Calculated properties

[PET-MAD (on structures that it relaxed, not DFT)] Ir1 Sn1 Zn1(111) slab [F-43m]: barrier to splitting gaseous H2O by a learned potential, which relaxed the structures = 0.31 eV, barrier to splitting adsorbed H2O by a learned potential, which relaxed the structures = 0.65 eV
[r²SCAN+rVV10] RbGaSb2 [Cc]: density = 4.74 g/cm³, cohesive energy = 2.78 eV/atom
[r²SCAN] B1 Co2 Li1 S4 [I-4]: net magnetic moment = 0.00 μB per atom
[r²SCAN+rVV10] CsCl-type NiGa: volume = 11.8 Å³ per atom [experiment: volume = 12.02 Å³/atom (diffraction)]
[r²SCAN] Bi2 Na3 O12 P3 [P6_3/m]: volume = 13.8 Å³ per atom
[PBEsol] GeSi3 [P-4m2]: calculated band gap = 0.24 eV
[RPBE] MnP-type FeP(011) slab: adsorption energy of H by RPBE = -0.15 eV
[r²SCAN] Co1 H4 Na1 [Cmcm]: volume = 7.9 Å³ per atom
[PBEsol] fluorite-type VH2, -1% isotropic strain within the (001) plane: resistivity at 300 K = 11.7 μΩ cm
[r²SCAN] Rb3TaO4 [C2]: electronic permittivity = 2.50, lowest optical vibration at Γ = 55 cm⁻¹, highest vibration at Γ, with the longitudinal shift = 834 cm⁻¹
[PBEsol] Ti2CS MAX phase, P = 2.5 GPa: resistivity at 300 K = 14.0 μΩ cm [experiment: Ti2CS (211 MAX phase, P63/mmc) at ambient pressure: resistivity = 52 μΩ cm (300 K)]
[r²SCAN+U+rVV10] RbMnWBr6 [Pmma]: net magnetic moment = 0.00 μB per atom